Values from experiment

| formula | conventional cell volume [Å³], experimental |
|---|---|
| NbN (ε, TiAs type, P63/mmc, 8 atoms per cell, 298 K) | 84.85 |
| N2H10PO4F (P21/c, Z = 4, diffraction) | 662.1 |
| LaRu2 (Fd-3m, 24 atoms per cell, experimental value quoted from Compton and Matthias) | 456.9 |
| CdAg2GeS4 (Pna21, Z = 4, single crystal, single-crystal X-ray diffraction) | 727.9 |
| SrO (Fm-3m, 8 atoms per cell, diffraction) | 135.8 |
| CH2O (P32, Z = 18, 293 K, diffraction) | 568 |
| Au (fcc, Fm-3m, 4 atoms per cell, 298 K, X-ray diffraction) | 67.85 |
| KTe2O6 (C2/m, 72 atoms per cell, diffraction) | 1032 |
| BaNaPO4 (glaserite type, P-3m1, Z = 2) | 198.7 |
| K2UO4 (K2NiF4 type, I4/mmm, 14 atoms per cell) | 246.7 |
| TbCo2Ge2 (ThCr2Si2 type, I4/mmm, 10 atoms per cell, powder, X-ray diffraction) | 159.2 |
| TiTe2 (hexagonal, P-3m1, 3 atoms per cell) | 81.16 |
| LaTl (B2, Pm-3m, 2 atoms per cell) | 60.24 |
| MgNi2Sn (Fm-3m, Z = 4) | 221.4 |
| GaP (F-43m, 8 atoms per cell, 300 K) | 161.8 |
| CdSe (P63mc, 4 atoms per cell) | 112.3 |
| Cd2H16C3S3N2O14 (P-1, Z = 2, 293 K, diffraction) | 759.1 |
| Sc (P63/mmc, 2 atoms per cell, diffraction) | 49.95 |
| CeZnPt (Pnma, 12 atoms per cell, X-ray diffraction) | 249 |
| KCdCO3F (P-6c2, 14 atoms per cell, 293 K, diffraction) | 202 |
| ThOF2 (DO6, P63/mmc, 8 atoms per cell, small cell, a smaller by sqrt(3)) | 103.7 |
| LiMnO4(H2O)3 (P63mc, 30 atoms per cell) | 285.5 |
| GaH3NF3 (Aem2, 32 atoms per cell, diffraction) | 292.6 |
| C18H12CuS12 (P-1, Z = 1, 293 K, diffraction) | 554.8 |
| KCr(SO4)2 (P-3, 12 atoms per cell, 298 K, neutron powder diffraction) | 157.7 |
| EuCuBi (P63/mmc, 6 atoms per cell) | 157.9 |
| Cs3Er2Cl9 (Cs3Tl2Cl9 type, R-3c, hexagonal axes, 84 atoms per cell, Guinier powder diffraction) | 2683 |
| Li2GeAu (F-43m, Z = 4, diffraction) | 234.9 |
| RbReSO3 (P21/c, 24 atoms per cell, diffraction) | 519.9 |
| Zr4C2S2 (hexagonal, P63/mmc, Z = 1) | 121.2 |
| Eu2Ga3Ir (P63/mmc, 12 atoms per cell, 293 K, diffraction) | 242.7 |
| CuH8C10Br2N2 (C2/c, 92 atoms per cell, 120 K, diffraction) | 1078 |